Formula, Symmetry, Case, experiment, Functional, Remark, Result
monoclinic ScYNaKSe4, "P2/m, #10", -, -, r2SCAN+D3(BJ), without LO-TO splitting, top zone-centre optical mode 255 cm^-1
triclinic (C4H6O2N2)(C2H2O4)·2H2O, "P-1, #2", -, -, r2SCAN+rVV10, -, hole mass along an axis tilted 22° from [1−11] 7.5 m_e; hole mass 13° off the a-axis 18 m_e
Ba2Zn2O2SeTe, P3m1, "(11-20) surface, 10.5 Å film", -, DFT (LDA), doubtful: it includes the strain energy of another functional's geometry, surface energy 0.6 J/m^2
monoclinic HfAg2I2Cl4, "P2/c, #13", substitutional S on the Cl site, -, "r2SCAN+rVV10, against HSE06's band edges", -, dopant acceptor ionization energy E_A − E_V 0.20 eV; deepest defect level measured from the nearest band edge 0.20 eV
rhombohedral Pd2V2C, "R-3m, #166", -, -, DFT (r2SCAN), -, E_f -0.4 eV/atom
orthorhombic In4Ni2MgY, "Amm2, #38", -, -, DFT (r2SCAN), -, partial DOS of Y 4d states at E_F per eV and Y atom 0.67; partial DOS of Ni 3d states at E_F per eV and Ni atom 0.39; partial DOS of In 5s states at E_F per eV and In atom 0.045; partial DOS of In 5p states at E_F per eV and In atom 0.32
monoclinic Y4N2Te3, "C2/m, #12", -, -, r2SCAN+rVV10, -, energy separation between the two highest valence bands 0.20 eV
monoclinic UTlK2Se4, "P2/m, #10", -, -, r2SCAN+rVV10, -, electron effective mass m_n* (density of states) 13 m_e; effective DOS N_c (T = 300 K) 1.2e+21 per cm³; spacing of the two lowest conduction bands in the spin channel of the CBM 0.00 eV; m_h* 1.2 m_e; m_dh* 1.5 m_e; N_v at 300 K 4.7e+19 per cm³
triclinic Li3Cr2P2O8F2, "P-1, #2", -, -, r2SCAN+U, -, bulk modulus K 84 GPa
tetragonal Ga2AgIrBa, "P4/mmm, #123", -, -, DFT (r2SCAN), -, nearest-neighbour Ir–Ga distance 2.38 Å; nearest-neighbour Ir–Ag distance 2.69 Å; nearest-neighbour Ba–Ag distance 3.36 Å
monoclinic TlCsGeO4, "P21/m, #11", -, -, DFT (r2SCAN), -, E_f -1.5 eV/atom
tetragonal YMg5, "P4/mmm, #123", "(101) surface, slab thickness = 13.3 Å", -, DFT (r2SCAN), -, electronic density of states near the Fermi level (within about 0.2 eV) 0.693 states/eV per atom
Sc2O3, Ia-3, "Ta migration by the interstitial mechanism, bixbyite, charge +5", -, hybrid DFT (HSE06), "r2SCAN's barrier changed by -0.33 eV from the smaller supercell to the larger, so it may not be converged in the cell's size", barrier to long-range migration in three dimensions 3.11 eV
monoclinic HfCuY2O6, "P21/c, #14", -, -, DFT (r2SCAN), -, theoretical E_g 1.0 eV
pseudobrookite-type Ti2FeO5, -, -, -, "HSE06, on the structure from r2SCAN+U, of the electrons alone, at long wavelengths", -, double refraction 0.100; refr. index 2.250
bixbyite Mn2O3, "Ia-3, #206", "neutral vacancy on the Mn sublattice (site 1 of 2), periodic cell with 40 atoms", "Mn2O3 (Ia-3): band gap 1.4 eV (film, optical absorptance)", r2SCAN50, -, theoretical maximum gap around the Fermi energy 5.138 eV; theoretical HOMO-LUMO gap 5.138 eV; net spin magnetization integrated over the cell 57 μ_B; maximum local spin moment 3.614 μ_B
cubic GaZr6Sb, "Pm-3, #200", -, -, DFT (r2SCAN), doubtful, electron-phonon mass enhancement parameter λ 1.130; electronic MFP λ_e (T = 300 K) 1.197 nm
orthorhombic Ag2S, "Cmcm, #63", -, -, r2SCAN + SOC, -, intrinsic S at 900 K -328 μV/K
tetragonal BiLa2SbTe2, "P-4m2, #115", -, -, DFT (r2SCAN), -, lattice parameter a 4.461 Å; unit-cell edge length c 9.739 Å
cinnabar (HgS), "P3221, #154", "(0001) biaxial strain, ε = +2%", -, PET-OMAD-S+D3(BJ) (machine-learned potential), -, lowest zone-center optical phonon frequency (negative if imaginary) 35.03 cm^-1
tetragonal Pd12Ti3Mg, "P4/mmm, #123", -, -, DFT (r2SCAN), -, worst-axis ρ_0λ 30.2 ×10⁻¹⁶ Ω m²
tetragonal Au2Hf2Mg, "P4/mbm, #127", -, -, DFT (r2SCAN), -, hyperbolic spectral bandwidth Δ(ħω) 0.00 eV; interband ε_2 averaged over 800–2500 nm 37
trigonal NpPbLiCl6, "P-31c, #163", -, -, r2SCAN+U, -, electric field gradient (EFG) V_zz at lithium nuclei -0.022 ×10²¹ V/m²; asymmetry parameter of the electric field gradient at Li 0.00; size of the Li NMR quadrupolar coupling C_Q 0.022 MHz; highest pure quadrupole resonance frequency of lithium 0.011 MHz; electric field gradient (EFG) V_zz at lead nuclei -0.32 ×10²¹ V/m²; asymmetry parameter of the electric field gradient at Pb 0.00
tetragonal SnZnAg2Te4, "I-42m, #121", -, -, DFT (r2SCAN), -, lowest zone-center optical phonon frequency (negative if imaginary) 33.83 cm^-1
orthorhombic ordered Mg1.5Zn0.5In, "Ibam, #72", -, -, DFT (r2SCAN), -, hyperbolic spectral bandwidth Δ(ħω) 0.00 eV; interband ε_2 averaged over 800–2500 nm 36
triclinic C2H6MnO6P2, "P-1, #2", -, -, r2SCAN+rVV10 and HSE06, -, total (electronic + ionic) dielectric constant 5
orthorhombic Cr2ScNdB8, "Amm2, #38", -, -, DFT (r2SCAN), -, V/N 10 Å^3/atom
tetragonal InZn2Sr5, "I4/mcm, #140", -, -, DFT (r2SCAN), -, mean atoms-in-molecules (AIM) charge on Sr 1.19 e; mean atoms-in-molecules (AIM) charge on Zn -1.53 e; mean atoms-in-molecules (AIM) charge on In -2.89 e
orthorhombic Ta4FeCoO12, "Cmmm, #65", at 300 kelvin, -, r2SCAN+U, -, frequency at 50% cumulative lattice thermal conductivity 73 cm^-1; frequency at 90% cumulative lattice thermal conductivity 246 cm^-1
monoclinic C6H6CoN8O4, "C2/c, #15", -, -, r2SCAN+rVV10, -, electron effective mass m_n* (density of states) 11 m_e; effective DOS N_c (T = 300 K) 8.7e+20 per cm³; spacing of the two lowest conduction bands in the spin channel of the CBM 0.00 eV; separation between the spin-up and spin-down conduction band minima 1.07 eV; m_h* 20 m_e; m_dh* 15 m_e
Ba2MnUO6, I4/m, -, -, r2SCAN+U, -, net spin moment 0.5 μB per atom
orthorhombic C19H20O, "Cmc21, #36", substitutional Cl on the O site, -, r2SCAN+rVV10 with HSE06 band edges, -, ε(+/0) − E_v 0.69 eV; E_c − ε(+/0) 3.69 eV; ε(0/-) − E_v 4.19 eV